{"formula": "Mg2CdZnTe4", "sg": "No. 82", "xc": "DD-RSH-CAM", "calculated min. direct gap [eV]": 2.849}
{"formula": "SrCaGe", "sg": "Pnma", "xc": "DFT (r2SCAN)", "abs(C_Q) for Ca [MHz]": 0.802, "highest Ca NQR frequency [MHz]": 0.169, "electric field gradient V_zz at Ge [×10²¹ V/m²]": -1.20, "EFG asymmetry parameter η at the Ge site": 0.89, "abs(C_Q) for Ge [MHz]": 5.71, "highest Ge NQR frequency [MHz]": 0.888}
{"formula": "Ti4WMo3C4", "sg": "No. 160", "xc": "vdW-DF-C09", "electronic density of states near the Fermi level (within about 0.4 eV) [states/eV per atom]": 0.725}
{"formula": "K3Ba2TcO6", "sg": "No. 12", "xc": "r2SCAN shifted to the HSE06 gap", "calculated excess of the optical onset over the energy gap [eV]": 0.14, "direct absorption edge (α = 10 μm⁻¹) [eV]": 1.87, "α_dir(589 nm) [per μm]": 0.095, "maximum theoretical PV efficiency for a 0.5-micrometer-thick absorber (direct absorption only) [%]": 10.5}
{"formula": "zincblende Ge0.5Si0.5", "case": "electrons", "xc": "r2SCAN + spin-orbit coupling", "remark": "The undoped crystal's own electrons and holes change the coefficient by 10 μV/K or more up to 10¹⁹ per cm³ at 900 K, and the second set's often at heavier doping and lower temperature too. Those values hang on the gap, and on giving electrons and holes the same relaxation time. r2SCAN usually makes a gap too narrow. HSE06 gives these bands a gap of 1.04 eV", "maximum power factor divided by relaxation time at 600 K with a Seebeck coefficient magnitude of at least 100 μV/K [×10¹⁰ W/(m K² s)]": 45}
{"formula": "Sc4PtGa3", "sg": "P4/mmm", "xc": "DFT (r2SCAN)", "bandwidth of hyperbolic dispersion [eV]": 0.00, "interband ε_2 averaged over 800–2500 nm": 37}
{"formula": "Sr3SbBO3", "sg": "No. 194", "xc": "r2SCAN+rVV10", "total magnetic moment per atom [μB per atom]": 0.00}
{"formula": "C15 TaV2", "sg": "Fd-3m", "xc": "TPSS", "average volume per atom [Å3/atom]": 14.8, "experiment": "volume 15.29 Å³/atom (diffraction)"}